Computed values

Within optB86b-vdW+SOC, Pt4NiAg (P4/mmm, #123) (alternating spin-up and spin-down (110) planes) is found to have a highest spin moment of any atom of 0.243 μB and a max. abs. orbital moment on a single atom of 0.004 μB. BaFeSO6 (P312, #149) was studied in r²SCAN+rVV10, where its highest spin moment of any atom equals 1.698 μB. β-RbCrCl3 (C2/m, #12) was studied in GGA-PBEsol, where its highest spin moment of any atom equals 3.389 μB. Within HSE, inverse trirutile WV2O6 (ε_[100] = +0.75%, uniaxial) is found to have a highest spin moment of any atom of 1.629 μB. As measured, unstrained WV2O6 (P42/mnm) has an ordered moment of 0.9 μB (for V, neutron powder diffraction). FeSO4 (C2/c) (on the lattice of CuSO4) was studied in HSE, where its highest spin moment of any atom equals 3.704 μB. When unstrained FeSO4 (CrVO4 type, Cmcm) is measured, the ordered moment is 4.1 μB (for Fe). Within LDA+SOC, MnPdP (Pmmn, #59) (udud magnetic order) is found to have a highest spin moment of any atom of 0.000 μB. LaNiO6I (P312, #149) was studied in LDA+U, where its highest spin moment of any atom equals 1.758 μB. Within optB88-vdW, C8H32B6CrO2 (P21/c, #14) (at 1.5 GPa) (remark: not the ground state; doubtful: the cells may be in different spin or electronic states, so their differences needn't come from the stated change) is found to have a highest spin moment of any atom of 3.353 μB. CoFBr (P21/m, #11) (at the lattice parameters of CoFCl) was studied in rVV10, where its highest spin moment of any atom equals 2.504 μB. PrSCl (P4/nmm) was studied in LDA+U+SOC, where its highest spin moment of any atom equals 1.835 μB and its max. abs. orbital moment on a single atom equals 2.026 μB. Within r²SCAN, MnRh3Ga2 (P-3m1) (spins parallel) is found to have a highest spin moment of any atom of 3.942 μB. TiHf2VO8 (C222, #21) (+2% biaxial (100) strain at constant perpendicular cell length) was studied in HSE, where its highest spin moment of any atom equals 0.891 μB. Within r²SCAN+D3(BJ), the (11-20) AcCuTeO6 surface (P312, #149) (5.2-Å-thick slab) is found to have a highest spin moment of any atom of 0.000 μB. CrBrI2 (Ama2, #40) was studied in HSE (remark: not the ground state), where its highest spin moment of any atom equals 3.149 μB. Within HSE, V3PO7 (R3m, #160) (uud spin arrangement) is found to have a highest spin moment of any atom of 1.851 μB and a total energy difference ΔE relative to the FM-initialised state of 11.48 meV per V atom. Within r²SCAN, the (001) surface of MoSn2O6 (P42/mnm) (9.7 Å film) (remark: doubtful) is found to have a highest spin moment of any atom of 0.000 μB.